Simulation summary

Formula & Space group & System & Method & Remark & Result & lab value \\
\hline
Pd$_{5}$IrTi$_{6}$ & Immm & - & r2SCAN & - & shortest Ti–Ir bond length 2.71 Å; shortest Ti–Pd bond length 2.74 Å & - \\
Al$_{4}$InRhY & P4/mmm & - & r2SCAN & - & electron occupation of the 4d subshell per yttrium atom 2.6; Y 4d-band center vs. E$_{F}$ (occupied states) -2.56 eV; electron occupation of the 4d subshell per rhodium atom 8.5; Rh 4d-band center vs. E$_{F}$ (occupied states) -3.51 eV; electron occupation of the 5s subshell per indium atom 1.0; In 5s-band center vs. E$_{F}$ (occupied states) -6.22 eV & - \\
CuUAsN & P4/nmm & - & r2SCAN & - & N(E$_{F}$) with SOC 0.42 per eV per atom & - \\
tetragonal YSi$_{2}$(001) on a hexagonal LaSeF(10-10) substrate & - & - & r²SCAN+rVV10 with HSE06 band edges & this method failed a lab check: a barrier's change between two metals on one substrate & Schottky barrier Φ$_{n}$ 0.62 eV; Schottky barrier Φ$_{p}$ 1.83 eV & - \\
Pd7P3 & R-3 & - & PBEsol & - & superconducting energy gap 0.11 meV; superconducting London penetration depth 82 nm; coherence length 450 nm; electronic heat capacity coefficient renormalised by electron-phonon coupling 12 mJ/(K² mol of formula units); density of states at the Fermi level for both spins 0.34 per eV per atom; plasma frequency 3.0 eV & - \\
C16H16N2O4S & P21 & - & r²SCAN+rVV10 shifted to the HSE06 gap & - & direct absorption edge (α = 1 μm⁻¹) 2.89 eV; calculated absorption onset relative to the band gap 0.16 eV; direct absorption edge (α = 10 μm⁻¹) 2.94 eV; α$_{dir}$(589 nm) 0.00 per μm; η$_{max}$ of an ideal 0.5 μm thick solar cell (direct transitions only) 5.5 % & - \\
antifluorite potassium monoxide & Fm-3m & - & LAK & - & atomic volume 21.6 Å³/atom & volume = 22.22 Å³/atom (diffraction) \\
Sc2MgCoC & P4/mmm & - & r2SCAN & - & V$_{zz}$(C) -1.96 ×10²¹ V/m²; η of the EFG at C 0.00 & - \\
MgAg4 & C2/m & - & r2SCAN & - & elastic tensor component C$_{11}$ 148 GPa; elastic tensor component C$_{12}$ 57.3 GPa; elastic tensor component C$_{13}$ 66.8 GPa; elastic tensor component C$_{22}$ 121 GPa; elastic tensor component C$_{23}$ 78.9 GPa; elastic tensor component C$_{33}$ 127 GPa & - \\
Fe2NiPd & P4/nmm & - & r2SCAN & - & softest optical mode frequency at q = 0 (negative if unstable) -54.94 1/cm & - \\
NiPtMo$_{2}$ & Pmmm & - & LDA & - & softest optical mode frequency at q = 0 (negative if unstable) 124.4 1/cm & - \\
MnV$_{6}$Si & Pm-3 & - & r2SCAN & - & Im ε$_{inter}$ at ħω = 0.5 eV 104; Im ε$_{inter}$ at ħω = 0.75 eV 86; Im ε$_{inter}$ at ħω = 1 eV 71; Im ε$_{inter}$ at ħω = 1.25 eV 62; Im ε$_{inter}$ at ħω = 1.5 eV 52; Im ε$_{inter}$ at ħω = 2 eV 29 & - \\
SrRbCs$_{2}$Br$_{5}$ & Immm & - & r²SCAN+rVV10 & - & magnitude of the Rb quadrupole coupling constant 4.55 MHz; highest Rb NQR frequency 2.57 MHz; V$_{zz}$(Sr) 1.34 ×10²¹ V/m²; η of the EFG at Sr 0.76; magnitude of the Sr quadrupole coupling constant 9.89 MHz; highest Sr NQR frequency 1.57 MHz & - \\
FeSb$_{2}$O$_{6}$ & P4$_{2}$/mnm & - & r2SCAN & - & atomic volume 11.5 Å³/atom & - \\
Hf$_{2}$Ba$_{3}$Se$_{7}$ & I4/mmm & positive charge carriers (holes) & HSE06 with spin–orbit coupling & - & peak thermoelectric power factor per relaxation time at 300 K 10 ×10¹⁰ W/(m K² s); peak thermoelectric power factor per relaxation time at 600 K 27 ×10¹⁰ W/(m K² s); peak thermoelectric power factor per relaxation time at 900 K 41 ×10¹⁰ W/(m K² s) & - \\
IGZO & P2/m & Zn$_{Ga}$-Mg$_{Zn}$, ordered mixed crystal & r2SCAN & - & E$_{bind}$ (Mg$_{Zn}^{0}$ + Zn$_{Ga}^{0}$ → (Mg$_{Zn}$-Zn$_{Ga}$)$^{0}$, positive means attraction) 0.02 eV; E$_{bind}$ (Mg$_{Zn}^{0}$ + Zn$_{Ga}^{-1}$ → (Mg$_{Zn}$-Zn$_{Ga}$)$^{-1}$, positive means attraction) 0.04 eV & - \\